Simulation summary

- CrCoNi6 in Amm2: r²SCAN modulus of rigidity (G) 103 GPa, Young's modulus of elasticity 262 GPa, transverse contraction ratio 0.28, crystal density 8.91 g/cm3, bulk modulus −V(∂P/∂V) 198 GPa, universal anisotropy index (5G_V/G_R + K_V/K_R − 6) 1.1
- VPd3 intermetallic in #194: r²SCAN modulus of rigidity (G) 61.3 GPa, Young's modulus of elasticity 166 GPa, transverse contraction ratio 0.35, crystal density 10.6 g/cm3, bulk modulus −V(∂P/∂V) 186 GPa, universal anisotropy index (5G_V/G_R + K_V/K_R − 6) 0.54 [measured: VPd3 (I4/mmm): shear modulus 75.5 GPa (ultrasonic sound velocities at 10 MHz), bulk modulus 180.3 GPa (ultrasonic sound velocities at 10 MHz)]
- yttrium bismuth oxide (YBi3O6) in #14: r2SCAN+U modulus of rigidity (G) 18 GPa, Young's modulus of elasticity 46 GPa
- Zr3Mn8Zn intermetallic in #156: r²SCAN modulus of rigidity (G) 59 GPa, Young's modulus of elasticity 142 GPa
- Zr2Si in P-62m: r²SCAN modulus of rigidity (G) 75.3 GPa, Young's modulus of elasticity 189 GPa, transverse contraction ratio 0.26, crystal density 5.88 g/cm3, bulk modulus −V(∂P/∂V) 130 GPa, universal anisotropy index (5G_V/G_R + K_V/K_R − 6) 0.20 [measured: Zr2Si (C16, I4/mcm): density 6 g/cm³]
- monoclinic sodium yttrium chloride in #14: r2SCAN+rVV10 modulus of rigidity (G) 11.9 GPa, Young's modulus of elasticity 30.7 GPa, transverse contraction ratio 0.29, crystal density 2.53 g/cm3, bulk modulus −V(∂P/∂V) 24.4 GPa, universal anisotropy index (5G_V/G_R + K_V/K_R − 6) 0.42
- BaCa3Ga2 in Cmmm: r²SCAN modulus of rigidity (G) 9.0 GPa, Young's modulus of elasticity 24.0 GPa, transverse contraction ratio 0.33, crystal density 3.01 g/cm3, bulk modulus −V(∂P/∂V) 23.8 GPa, universal anisotropy index (5G_V/G_R + K_V/K_R − 6) 5.9
- chalcopyrite cadmium tin arsenide: r2SCAN+rVV10 modulus of rigidity (G) 25 GPa, Young's modulus of elasticity 66 GPa [measured: Young's modulus 75 GPa]
- yttrium scandium selenide (YSc6Se8) in #225: PBEsol modulus of rigidity (G) 50 GPa, Young's modulus of elasticity 124 GPa
- barium tetrafluorobromate in #82: r²SCAN modulus of rigidity (G) 6.2 GPa, Young's modulus of elasticity 17.0 GPa, transverse contraction ratio 0.36, crystal density 3.98 g/cm3, bulk modulus −V(∂P/∂V) 20.0 GPa, universal anisotropy index (5G_V/G_R + K_V/K_R − 6) 2.8
- manganese cobalt gallium germanide (Mn2Co4GaGe) in #166: r²SCAN modulus of rigidity (G) 108 GPa, Young's modulus of elasticity 275 GPa, transverse contraction ratio 0.27, crystal density 8.85 g/cm3, bulk modulus −V(∂P/∂V) 203 GPa, universal anisotropy index (5G_V/G_R + K_V/K_R − 6) 0.97
- Y2RhPtGa4 in Amm2: r²SCAN modulus of rigidity (G) 47.8 GPa, Young's modulus of elasticity 125 GPa, transverse contraction ratio 0.31, crystal density 8.59 g/cm3, bulk modulus −V(∂P/∂V) 107 GPa, universal anisotropy index (5G_V/G_R + K_V/K_R − 6) 0.89